DFT results

| crystal | space group | system | functional | remark | result | experiment |
|---|---|---|---|---|---|---|
| InGa3N4 | No. 215 | - | PET-MAD-S 1.6+D3(BJ) (machine-learned potential) | - | mean lattice thermal conductivity at 300 K 95.27 W/(m K); mean lattice thermal conductivity at 300 K with a single isotope of each element 106.9 W/(m K) | In0.25Ga0.75N (alloy, P63mc): thermal conductivity 2.8 W/(m K) (film, 608 nm, 295 K, time-domain thermoreflectance) |
| FrIBr2 | No. 166 | - | HSE06 | - | computed band gap 2.80 eV | - |
| β-indium(II) selenide | No. 194 | In 3d photoelectron line, reference: indium, in space group 139 | r²SCAN | - | binding energy from the valence band top 444.42 eV; binding energy shift 0.52 eV; initial state part of the shift -0.27 eV; screening part of the shift 0.79 eV | - |
| Zr3Cu (001) surface | No. 123 | outermost layer Cu, subsurface Zr | r²SCAN | - | work function 4.32 eV | - |
| K2AgP | No. 63 | - | r²SCAN+rVV10 shifted to the HSE06 gap | - | computed onset above band gap 0.37 eV; onset of direct absorption at 10 per μm 2.46 eV; direct absorption at 589 nm 0.44 per μm; efficiency of an ideal solar cell 0.5 μm thick by direct absorption 16.9 % | - |
| Mg8FeIn7F40 | C2 | - | r²SCAN | the magnetic order is undecided | magnetic moment 0.09 μB/atom | - |
| Hf5Pd3 (110) surface | No. 123 | 6.9 Å thick | MVS | - | density of states within about 0.2 eV of the Fermi level 1.032 states/eV per atom | - |
| NiAl(110) on top of Sc-terminated ScB2(0001) | - | - | r²SCAN+rVV10 | - | work of separation 3.31 J/m²; work of adhesion (at most twice the metal's surface energy) 3.31 J/m²; contact angle 49 degrees; spacing 2.43 Å | - |
| Ni2RuZnN | No. 123 | - | r²SCAN | - | elastic constant (C11) 350 GPa; elastic constant (C12) 160 GPa; elastic constant (C13) 148 GPa; elastic constant (C33) 493 GPa; elastic constant (C44) 82.5 GPa; elastic constant (C66) 81.9 GPa | - |
| SrMnTeO6 | P312 | - | r²SCAN+U shifted to the HSE06 gap | - | refractive index at 589 nm (across c) 2.08; refractive index at 589 nm (along c) 1.93 | - |
| Tl2SnS3 | C2/m | on the r2SCAN+rVV10 structure | r²SCAN with spin-orbit coupling | - | computed band gap 0.87 eV | band gap 1.44 eV (indirect) |
| Li12CH16 | I-43m | face: (1 0 0) | r²SCAN, with faces that a learned potential relaxed and DFT didn't | - | formation energy of a 5 nm particle, from slabs that a learned potential relaxed and DFT didn't -0.322 eV per atom | - |
| Na2RhO2F | No. 164 | - | r²SCAN shifted to the HSE06 gap | - | onset of direct absorption at 1 per μm 3.49 eV; computed onset above band gap 0.16 eV; onset of direct absorption at 10 per μm 3.87 eV; direct absorption at 589 nm 0.00 per μm; efficiency of an ideal solar cell 0.5 μm thick by direct absorption 1.2 % | - |
| TmZn3 | Pnma | - | r²SCAN | - | formation energy -0.41 eV/atom | - |
| Nb2PdTe6 in bilayer form | - | - | r²SCAN+rVV10 | this method failed a lab check: work of separation | work of separation 0.363 J/m² | - |
| Ra2ScO3F | No. 107 | - | r²SCAN | - | electron density of states mass 0.71 m_e; effective density of conduction states at 300 K 1.5e+19 per cm³; distance to the next conduction band 0.38 eV; hole mass 3.1 m_e; hole density of states mass 6.4 m_e; effective density of valence states at 300 K 4.1e+20 per cm³ | - |
| NaTl(SeO4)2 | C2/m | - | r²SCAN | - | electrons per atom (filled shells, Tl 6s) 0.7; band centre from the valence band top (filled shells, Tl 6s) -5.75 eV; electrons per atom (filled shells, Tl 6p) 0.7; band centre from the valence band top (filled shells, Tl 6p) -4.22 eV; electrons per atom (filled shells, Se 4p) 1.4; band centre from the valence band top (filled shells, Se 4p) -5.21 eV | - |
| Ba2TeSe3 | No. 71 | - | r²SCAN + spin-orbit coupling | The undoped crystal's own electrons and holes change the coefficient by 10 μV/K or more up to 10²¹ per cm³ at 300 K, up to 10²¹ at 600 K and up to 10²¹ at 900 K, and the second set's often at heavier doping and lower temperature too. Those values, of which some even have their sign reversed, hang on the overlap, and on giving electrons and holes the same relaxation time. r2SCAN can close a real gap. HSE06 gives these bands no gap | undoped Seebeck coefficient (a, 300 K) 16 μV/K; undoped Seebeck coefficient (a, 600 K) 32 μV/K; undoped Seebeck coefficient (a, 900 K) 48 μV/K; undoped Seebeck coefficient (b, 600 K) -4 μV/K; undoped Seebeck coefficient (b, 900 K) -7 μV/K | - |
| LaAu2Al4 | No. 62 | - | r²SCAN | - | states at the Fermi level per eV per atom of its element (La 5d) 0.42; states at the Fermi level per eV per atom of its element (La 4f) 0.084; states at the Fermi level per eV per atom of its element (Au 5d) 0.042; states at the Fermi level per eV per atom of its element (Al 3p) 0.19 | - |
| C5H8O5 | No. 5 | - | r²SCAN+rVV10 | - | energy above hull 172 meV/atom; cohesive energy 4.63 eV/atom; density 1.58 g/cm³ | - |
| BaAl2Te4 (110) surface | No. 125 | outermost layer a half layer of Ba, subsurface Te, from the bulk band edges | HSE06 | - | surface ionization energy 4.24 eV | - |
| Sc2IrIn (103) surface | No. 123 | - | r²SCAN | perhaps lowered by a distortion | surface energy 1.24 J/m2 | - |
| SrLaSe2 | No. 123 | - | r²SCAN+rVV10 | - | colour CIELAB (L*) 38; colour CIELAB (a*) 16; colour CIELAB (b*) 5; colour CIELAB (C*) 17 | - |
| Zn2GeSiN4 | I-4 | Li on Zn's site, site 2c at 0 0.5 0.25 | r²SCAN with HSE06 band edges | further charges may be stable | emission width at 300 K (electron capture at charge 0) 0.54 eV | - |